Calculated properties

## TiSnO3 (#87)
r2SCAN+rVV10 results
hull distance: 55 meV atom⁻¹
atomisation energy per atom: 5.94 eV/atom
theoretical density: 5.06 g/cm³
E_form (SOC): -2.553 eV/atom

## Cmcm YGe3(010) on P6/mmm TaB2(10-12)
r2SCAN+rVV10 results
separation work: 3.64 J/m2
shortest interatomic distance across the interface: 2.22 Å
work function of the film minus that of the substrate: 0.93 eV

## SrIrNiZn (#160)
SevenNet-0 (machine-learned potential) results
B0: 79 GPa

## CaZnHf2O6 (#44)
GW (G₀W₀@PBEsol) results
calculated band-gap energy: 4.78 eV

## Ag3Nb4O12 (#2)
r2SCAN meta-GGA results
formation enthalpy: -2.15 eV/atom

## In on AlGaSb2(110)
r2SCAN with HSE06 band edges results
remark: this method failed a lab check: a barrier's change between two contacts on one III–V crystal; this method failed a lab check: a barrier's change between two nitrides or other such compounds on Si or Ge
Schottky barrier to the conduction band: 0.62 eV
Schottky barrier to the valence band: 0.22 eV

## Ti3Ag (100) (#129), 4.3 Å thick film
GGA-PBEsol results
calculated band-gap energy: 0.00 eV

## Cs3U2NpSe6 (#12)
r2SCAN+rVV10 results
hull distance: 0.0 meV atom⁻¹
atomisation energy per atom: 4.64 eV/atom
theoretical density: 6.47 g/cm³
E_form (SOC): -1.648 eV/atom

## Co2SiO4 (Pnma)
r2SCAN+U results
maximum sphere-projected spin moment: 2.62 μB
average spin splitting in the highest 1 eV of occupied states: 0.014 eV
mean spin-splitting energy over the first 1 eV of the unoccupied bands: 0.001 eV
E(best non-AM order) − E(best AM order): 2.5 meV per magnetic atom
experiment: ordered moment 3.35 μB (single crystal, for Co, Co2 site (4c), neutron diffraction)

## NaBiO2 (#15)
the RPA on formation and cohesion (on r2SCAN's orbitals) results
ACFDT-RPA formation energy: -1.52 eV/atom
E_coh (RPA): 3.63 eV/atom

## Ga3GeCN3 (#6), at 4.5 GPa
PET-OMat-S (machine-learned potential) results
mean atomic volume: 11.6 Å³/atom

## MnSiO3 (#148), (0001) in-plane biaxial strain of +0.8%
rigid-ion Morse (force field) results
remark: without LO-TO splitting
highest-frequency Γ mode without LO–TO splitting: 896 1/cm

## K2BaIrO4 (#119)
HSE06 hybrid DFT results
magnetization M: 0.00 μ_B/atom

## PtGe2O5 (#62)
HSE06 hybrid DFT results
calculated band-gap energy: 2.72 eV

## AgCu (Cmmm)
WC results
DOS near EF (about ±0.4 eV): 0.279 states/eV per atom

## Hf2Pt9Zn (P4/mmm)
r2SCAN meta-GGA results
average volume of hafnium atoms by Bader partitioning: 11.2 Å³
average volume of platinum atoms by Bader partitioning: 17.2 Å³
average volume of zinc atoms by Bader partitioning: 10.2 Å³

## B2 TiRu
DFT-LDA results
mean atomic volume: 13.8 Å³/atom
experiment: volume 14.47 Å³/atom (diffraction)

## β-Si3N4 (P63/m), Al on Si's site next to Si on N's site
PBE0 results
E(0/+2) - E_VBM: 2.18 eV
E(-2/0) - E_VBM: 4.10 eV

## LaTiSbO6 (0001) (#163), terminated by a half-occupied layer of La, with 3 O beneath, from the bulk band edges
r2SCAN meta-GGA results
surface EA: 1.51 eV

## Y3Zr on amorphous Al2O3
r2SCAN with HSE06 band edges results
remark: a learned potential made the glass; doubtful
Schottky barrier to the valence band: 4.979 eV

## NdAg2Ge2 (001) (#139), terminated by a half-occupied layer of Ag, with Ge beneath
r2SCAN meta-GGA results
outward displacement of the outermost Ag atoms relative to the slab centre: -0.57 Å

## CuSb (11-21) (#194)
r2SCAN meta-GGA results
γ_surf: 0.62 J/m2

## KCeZnSe3 (Cmcm)
HSE06 hybrid DFT results
calculated smallest valence-to-conduction band separation at the same k-point: 3.05 eV

## KHgRuCl6 (#149)
HSE06 hybrid DFT results
size of the largest magnetic moment inside any ruthenium atomic sphere: 0.76 μB